First-principles data

compound; space group; theory; result; measured
Ni(BrO₄)₂·6H₂O; P3̄, #147; r²SCAN+rVV10 shifted to the HSE06 gap; "refractive index at long wavelengths 1.64; electronic permittivity 2.69; refractive index at 589 nm 1.66; birefringence at long wavelengths 0.002; birefringence at 589 nm 0.003; Abbe number 61"; -
Ga₂(HPO₃)₃·4H₂O; P2₁, #4; r²SCAN shifted to the HSE06 gap; "refractive index at long wavelengths 1.55; electronic permittivity 2.41; refractive index at 589 nm 1.56; birefringence at long wavelengths 0.013; birefringence at 589 nm 0.013; Abbe number 73"; -
Mg₂MnSe₃; Imm2, #44; r²SCAN+rVV10 shifted to the HSE06 gap; "refractive index at long wavelengths 2.17; electronic permittivity 4.72; refractive index at 589 nm 2.27; birefringence at long wavelengths 0.025; birefringence at 589 nm 0.037; Abbe number 15"; -
Lu6IrBr10; P-1; r²SCAN+rVV10 shifted to the HSE06 gap; "refractive index at long wavelengths 2.84; electronic permittivity 8.07; refractive index at 589 nm 2.78; birefringence at long wavelengths 0.415; birefringence at 589 nm 0.401; onset of direct absorption at 1 per μm 0.53 eV"; -
Mg₂UO₂(PO₄)₂; C2/m, #12; r²SCAN shifted to the HSE06 gap; "refractive index at long wavelengths 1.75; electronic permittivity 3.05; refractive index at 589 nm 1.78; birefringence at long wavelengths 0.093; birefringence at 589 nm 0.095; Abbe number 31"; -
Ir₃Si₇; Im3̄m, #229; r²SCAN shifted to the HSE06 gap; "refractive index at long wavelengths 4.31; electronic permittivity 18.5; refractive index at 589 nm 4.62; onset of direct absorption at 1 per μm 1.00 eV; theoretical onset above band gap 0.22 eV; onset of direct absorption at 10 per μm 1.68 eV"; -
PtS₂; R3̄m, #166; r²SCAN+rVV10 shifted to the HSE06 gap; "refractive index at long wavelengths 3.10; electronic permittivity 9.60; refractive index at 589 nm 3.70; birefringence at long wavelengths 0.673; birefringence at 589 nm 0.904; onset of direct absorption at 1 per μm 2.31 eV"; -
C₁₂H₈CuN₄O₂; P1̄, #2; r²SCAN+rVV10 shifted to the HSE06 gap; "refractive index at long wavelengths 1.84; electronic permittivity 3.37; refractive index at 589 nm 1.90; birefringence at long wavelengths 0.495; birefringence at 589 nm 0.545; Abbe number 18"; -
NaTlMoBr6; P-31c; r²SCAN+U+rVV10 shifted to the HSE06 gap; "refractive index at long wavelengths 2.35; electronic permittivity 5.51; refractive index at 589 nm 2.22; birefringence at long wavelengths 0.133; birefringence at 589 nm 0.073; onset of direct absorption at 1 per μm 1.18 eV"; -
RbMnNpO6; P312; r²SCAN shifted to the HSE06 gap; "refractive index at long wavelengths 2.05; electronic permittivity 4.20; refractive index at 589 nm 2.14; birefringence at long wavelengths 0.283; birefringence at 589 nm 0.338; Abbe number 15"; -
Al₂Te₂O₇; C2/c, #15; r²SCAN shifted to the HSE06 gap; "refractive index at long wavelengths 1.87; electronic permittivity 3.50; refractive index at 589 nm 1.91; birefringence at long wavelengths 0.246; birefringence at 589 nm 0.275; Abbe number 29"; -
BaIn2Te2Se2; Cccm; r²SCAN+rVV10 shifted to the HSE06 gap; "refractive index at long wavelengths 2.57; electronic permittivity 6.62; refractive index at 589 nm 2.84; birefringence at long wavelengths 0.322; birefringence at 589 nm 0.446; onset of direct absorption at 1 per μm 2.76 eV"; -
K₂Zr(PO₄)₂; P3̄, #147; r²SCAN shifted to the HSE06 gap; "refractive index at long wavelengths 1.59; electronic permittivity 2.52; refractive index at 589 nm 1.60; birefringence at long wavelengths 0.001; birefringence at 589 nm 0.001; Abbe number 54"; -
GdCrO₄; I4₁22, #98; r²SCAN+U shifted to the HSE06 gap; "refractive index at long wavelengths 2.18; electronic permittivity 4.74; refractive index at 589 nm 2.56; birefringence at long wavelengths 0.165; birefringence at 589 nm 0.145; onset of direct absorption at 1 per μm 2.31 eV"; -
Tl₂HfCl₄F₂; C2/m, #12; r²SCAN+rVV10 shifted to the HSE06 gap; "refractive index at long wavelengths 1.94; electronic permittivity 3.76; refractive index at 589 nm 1.98; birefringence at long wavelengths 0.133; birefringence at 589 nm 0.152; Abbe number 29"; -
ErFeO₃ orthoferrite; -; r²SCAN+U shifted to the HSE06 gap; "refractive index at long wavelengths 2.17; electronic permittivity 4.70; refractive index at 589 nm 2.25; birefringence at long wavelengths 0.052; birefringence at 589 nm 0.060; Abbe number 19"; -
AgVOF₄; P2₁/c, #14; r²SCAN shifted to the HSE06 gap; "refractive index at long wavelengths 1.90; electronic permittivity 3.61; refractive index at 589 nm 1.98; birefringence at long wavelengths 0.108; birefringence at 589 nm 0.122; Abbe number 14"; -
C₆H₁₃N₃O₉S₂; P1̄, #2; r²SCAN+rVV10 shifted to the HSE06 gap; "refractive index at long wavelengths 1.63; electronic permittivity 2.64; refractive index at 589 nm 1.65; birefringence at long wavelengths 0.202; birefringence at 589 nm 0.221; Abbe number 40"; -
KAgCO₃; Pcca, #54; r²SCAN shifted to the HSE06 gap; "refractive index at long wavelengths 1.81; electronic permittivity 3.28; refractive index at 589 nm 1.85; birefringence at long wavelengths 0.070; birefringence at 589 nm 0.070; Abbe number 25"; -
K₄BaPu₃O₁₂; Im3̄m, #229; r²SCAN shifted to the HSE06 gap; "refractive index at long wavelengths 2.20; electronic permittivity 4.83; refractive index at 589 nm 2.76; onset of direct absorption at 1 per μm 2.21 eV; theoretical onset above band gap 0.21 eV; onset of direct absorption at 10 per μm 2.24 eV"; -
Ru₂Si₃; Pbcn, #60; r²SCAN shifted to the HSE06 gap; "refractive index at long wavelengths 4.14; electronic permittivity 17.1; refractive index at 589 nm 5.46; birefringence at long wavelengths 0.240; birefringence at 589 nm 0.253; onset of direct absorption at 1 per μm 1.77 eV"; -
VS2; P63mc; r²SCAN+rVV10 shifted to the HSE06 gap; "refractive index at long wavelengths 3.82; electronic permittivity 14.6; refractive index at 589 nm 3.83; birefringence at long wavelengths 0.745; birefringence at 589 nm 0.420; onset of direct absorption at 1 per μm 0.88 eV"; -
AlPO₄; P2₁, #4; r²SCAN shifted to the HSE06 gap; "refractive index at long wavelengths 1.44; electronic permittivity 2.09; refractive index at 589 nm 1.45; birefringence at long wavelengths 0.004; birefringence at 589 nm 0.004; Abbe number 89"; "AlPO4 (P3221): electronic permittivity 2.35 (along c, optical value quoted from Weber's handbook); AlPO4 (berlinite, hexagonal, P3121): refractive index 1.529 (at 589 nm)"
Sr₆TeSe₂S₃; C2/m, #12; r²SCAN+rVV10 shifted to the HSE06 gap; "refractive index at long wavelengths 2.17; electronic permittivity 4.71; refractive index at 589 nm 2.28; birefringence at long wavelengths 0.004; birefringence at 589 nm 0.007; Abbe number 14"; -